Calculated properties

- TiCl₂F in Immm: r2SCAN+U+rVV10 net magnetization 0.00 Bohr magnetons per atom
- ZnCoFe4O8 in R3m: r2SCAN+U net magnetization 0.50 Bohr magnetons per atom [observed: Co0.5Zn0.5Fe2O4 (alloy, Fd-3m): saturation moment per atom 0.8286 μB (nanostructure, 4 K, VSM to 10 T)]